## rhombohedral Al4C3 [R-3m, rhombohedral]
r2SCAN results
remark: without LO-TO splitting
highest zone-center phonon: 883 cm-1
experiment: highest zone-centre phonon = 864.4 cm⁻¹ (powder, Raman)

## YNbSe4 [C2/c, monoclinic], -1% (010) biaxial strain
PBEsol results
remark: without LO-TO splitting
highest zone-center phonon: 278 cm-1

## HfTa2TiN2 [Pm, monoclinic]
PBEsol results
remark: without LO-TO splitting
highest zone-center phonon: 616 cm-1

## Ca2(SO3)2·H2O [Pbcn]
r2SCAN results
remark: without LO-TO splitting
highest zone-center phonon: 3425 cm-1

## K2PI5 [I4mm, tetragonal]
PBEsol results
remark: without LO-TO splitting
highest zone-center phonon: 334 cm-1

## CdSb2 [I4122, tetragonal]
PBEsol results
remark: without LO-TO splitting
highest zone-center phonon: 171 cm-1

## Ca5MnP4 [Cm, monoclinic]
r2SCAN results
remark: without LO-TO splitting
highest zone-center phonon: 354 cm-1

## BeGaAlSe4 [I-4, tetragonal], +0.8% (001) biaxial strain
PET-OMAD-S (machine-learned potential) results
remark: without LO-TO splitting
highest zone-center phonon: 488 cm-1

## SrLa2F8 [Cm, monoclinic]
r2SCAN results
remark: without LO-TO splitting
highest zone-center phonon: 419 cm-1

## Rb2GeClBr3 [Immm, orthorhombic]
HSE06 results
remark: without LO-TO splitting
highest zone-center phonon: 124 cm-1

## H [P63/mmc], at 4 GPa
HSE06+D3 results
remark: without LO-TO splitting
highest zone-center phonon: 4435 cm-1

## Hg2ZnTe3 [Cc]
r2SCAN+rVV10 results
remark: without LO-TO splitting
highest zone-center phonon: 178 cm-1

## KAgZn3O4 [Cm, monoclinic]
PBEsol results
remark: without LO-TO splitting
highest zone-center phonon: 580 cm-1

## PbSn3Te4 [Cmmm, orthorhombic]
r2SCAN+rVV10 results
remark: has imaginary modes; without LO-TO splitting
highest zone-center phonon: 119 cm-1

## Li4Cu [I4/mmm, tetragonal]
PBEsol results
remark: without LO-TO splitting
highest zone-center phonon: 354 cm-1

## Ag8CuNi [Cmmm, orthorhombic]
EAM (force field) results
remark: without LO-TO splitting
highest zone-center phonon: 197 cm-1

## SrGeN2 [I-42d, tetragonal]
r2SCAN results
remark: without LO-TO splitting
highest zone-center phonon: 784 cm-1

## alpha-GeTe, ε_[11-20] = +1%, uniaxial
PBEsol results
remark: without LO-TO splitting
highest zone-center phonon: 125 cm-1
experiment: unstrained GeTe (rhombohedral ferroelectric, R3m): highest zone-centre phonon = 127 cm⁻¹ (Raman scattering)

## LaPd2Ga2 [P4/nmm]
r2SCAN results
remark: without LO-TO splitting
highest zone-center phonon: 210 cm-1

## CdBr3 [C2, monoclinic]
HSE12 results
remark: without LO-TO splitting
highest zone-center phonon: 195 cm-1

## Hg2Ag3 [C2/m, monoclinic]
HSE06 results
remark: without LO-TO splitting
highest zone-center phonon: 120 cm-1

## Mo2N [R-3m]
MACE-MPA-0 (machine-learned potential) results
remark: without LO-TO splitting
highest zone-center phonon: 497 cm-1

## Y2NO [R-3m, rhombohedral]
HSE06 results
remark: without LO-TO splitting
highest zone-center phonon: 462 cm-1

## CdMoTeO6 [P-421m, tetragonal]
r2SCAN+rVV10 results
remark: without LO-TO splitting
highest zone-center phonon: 967 cm-1